CrV2CN2 [I4/mmm] by DFT (r2SCAN) (remark: not the ground state; doubtful) → net moment 0.16 μB per atom
ordered Mg0.5Zn0.5O [Pna21] by DFT (r2SCAN) → field gradient Vzz (Mg) 0.40 ×10²¹ V/m², field gradient's asymmetry (Mg) 0.55, quadrupole coupling size (Mg) 1.94 MHz, highest NQR line (Mg) 0.552 MHz, field gradient Vzz (Zn) 0.79 ×10²¹ V/m², field gradient's asymmetry (Zn) 0.54
HgTlInSnBr4 [Cm] by DFT-PBEsol → lowest optical phonon at the zone centre (negative if imaginary) 16.63 cm⁻¹, mean electronic relative permittivity 7.650, long-wavelength refractive index (mean over directions) 2.766
Ga1 P1 by a thermal average over PBEsol's bands (fitted to HSE06's) → electrons' conductivity mass on HSE06's bands 0.352 mₑ
Bi4 O12 Ti3 [Cc], free carriers (electrons) by r²SCAN with spin–orbit coupling → highest power factor over relaxation time (with a coefficient of at least 100 microvolt per K, 300 K) 3.2 ×10¹⁰ W/(m K² s), highest power factor over relaxation time (with a coefficient of at least 100 microvolt per K, 600 K) 8.7 ×10¹⁰ W/(m K² s)
Ni1 Pt1 Ta6 [Pm-3] by HISS → computed band gap 0.00 eV
As2 Ga1 In2 P1 [Pm], Sn(As) defect (site 4 of 4), 1 in 8 by HSE03 → computed gap between filled and empty levels 0.000 eV
Ca1 O5 Ti2 [Pmmn], p-type conduction by HSE06 with spin–orbit coupling → Seebeck coefficient at 900 K (doping 1e+18 per cm³) 856 μV/K, Seebeck coefficient at 900 K (doping 1e+19 per cm³) 658 μV/K, Seebeck coefficient at 900 K (doping 1e+20 per cm³) 460 μV/K, Seebeck coefficient at 900 K (doping 1e+21 per cm³) 263 μV/K
Ag2 Ga8 Ir1 [C2/m] by DFT (r2SCAN) → states at the Fermi level per eV per atom of its element (Ir 5d) 0.25, states at the Fermi level per eV per atom of its element (Ag 4d) 0.051, states at the Fermi level per eV per atom of its element (Ga 4s) 0.058, states at the Fermi level per eV per atom of its element (Ga 4p) 0.20
Ge1 Ir1 Se1 [P21] by DFT (r2SCAN) → computed band gap 0.96 eV
Al1 Ba2 O6 Ru1 [R-3m] by r²SCAN shifted to the HSE06 gap → refractive index at 589 nm (across c) 2.39, refractive index at 589 nm (along c) 2.58
La2YMg6 [P6/mmm] by DFT (r2SCAN) → wavelength (dip in reflectance) 690 nm, reflectance (dip in reflectance) 65 %
Al2 B2 Fe3 [Cmmm] by DFT (r2SCAN) → bulk modulus 174 GPa
Ga2 Se1 Si1 [I-42d], at 300 K by DFT (r2SCAN) → median free path (heat carriers) 110 nm, median speed (heat carriers) 2.5 km/s, median lifetime (heat carriers) 41 ps
tetragonal CdZnTe2(100) [zincblende (110)]/orthorhombic LaCrO3(001) stack by r²SCAN+rVV10 → work of separation 0.78 J/m², shortest distance across 1.95 Å, interface dipole 0.64 eV
zircon-type TmVO4, free carriers (electrons) by r²SCAN with spin–orbit coupling → Seebeck coefficient at 600 K (doping 1e+18 per cm³) -609 μV/K, Seebeck coefficient at 600 K (doping 1e+19 per cm³) -411 μV/K, Seebeck coefficient at 600 K (doping 1e+20 per cm³) -220 μV/K, Seebeck coefficient at 600 K (doping 1e+21 per cm³) -74 μV/K
B3As2Sb [Imm2], -2.4% biaxial strain in the (010) plane by DFT (r2SCAN) → lowest optical phonon at the zone centre (negative if imaginary) 148.4 cm⁻¹, mean lattice thermal conductivity at 300 K 314.4 W/(m K), mean lattice thermal conductivity at 300 K with a single isotope of each element 386.2 W/(m K)
VB3 [C2/m] by DFT (r2SCAN) → unscreened plasma energy of free electrons 3.10 eV, least unscreened plasma energy over polarisations 2.27 eV, sunlight absorbed by an opaque piece 46 %, daylight through a 10 nm film 20 %, width of hyperbolic range 0.00 eV, mean interband ε2 from 800 to 2500 nm 28
Al6 Si5 [R-3c], +1% uniaxial strain along [0001] by DFT (r2SCAN) → hole mass (harmonic mean over directions) 0.357 m_e, energy relative to the unstrained cell 0.951 meV/atom, uniaxial stress, positive in tension 1.571 GPa
Hf1 Mg1 Pd1 Zr1 [P4mm] by DFT (LDA) (remark: doubtful: it includes the strain energy of another functional's geometry) → energy of formation -0.39 eV per atom
Ga3AlN4 [Pm], C on N's site, site 1a at 0.88 0 0.67, in the growth that favours it most by r²SCAN with HSE06 band edges → formation energy with Fermi level at valence band top (charge +3) 2.58 eV, formation energy with Fermi level at valence band top (charge +2) 2.84 eV, formation energy with Fermi level at valence band top (charge 0) 2.58 eV, formation energy with Fermi level at valence band top (charge -1) 3.82 eV
C40 VSi2 [P6422] by rev-vdW-DF2 → volume 12.7 Å³ per atom [measured: volume 12.82 Å³/atom (diffraction)]
Ru0.233Rh0.767Al [Pm-3m], random mixed crystal by DFT (r2SCAN) → mean nearest neighbour distances (Ru–Al) 2.56 Å, mean nearest neighbour distances (Rh–Al) 2.58 Å
Fe1 La2 [Pnma] by DFT (r2SCAN) → field gradient Vzz (Fe) -5.90 ×10²¹ V/m², field gradient's asymmetry (Fe) 0.79
Ba3 O9 Pb1 Zr2 [P-3m1] by DFT-PBEsol → volume 14.9 Å³ per atom
Al0.633Ru0.367P [F-43m], random alloy by DFT (r2SCAN) → mixing energy 185.8 meV/atom, interaction parameter 1.600 eV per shared site, density 3.63 g/cm³, volume above Vegard's law 0.7 %
Cl5 Na1 U1 [C2/c] by hybrid DFT (HSE06) → computed least direct gap 3.35 eV
BeSiP2 [I-42d], interstitial P by r²SCAN with HSE06 band edges (remark: further charges may be stable) → emission width at 300 K (hole capture at charge -1) 0.26 eV
H2 N1 O3 Rb1 S1 [Pbca] by r²SCAN shifted to the HSE06 gap → refractive index at 589 nm (along a) 1.58, refractive index at 589 nm (along b) 1.57, refractive index at 589 nm (along c) 1.56
Pm-3m NiAl(110) on P4/mmm TiAlN2(110) [rock salt (100)] by r²SCAN+rVV10 → work of separation 1.73 J/m², shortest distance across 2.03 Å, contact potential 2.43 eV
S5 Se5 Sn2 Ti3 [P3m1], on the lattice of Hf3Sn2S5Se5 by rVV10 (remark: doubtful: the gap is so narrow that the bands may be crossed or inverted) → computed smallest direct gap 0.099 eV
CuNbF6 [R-3] by hybrid DFT (HSE06) → computed band gap 1.91 eV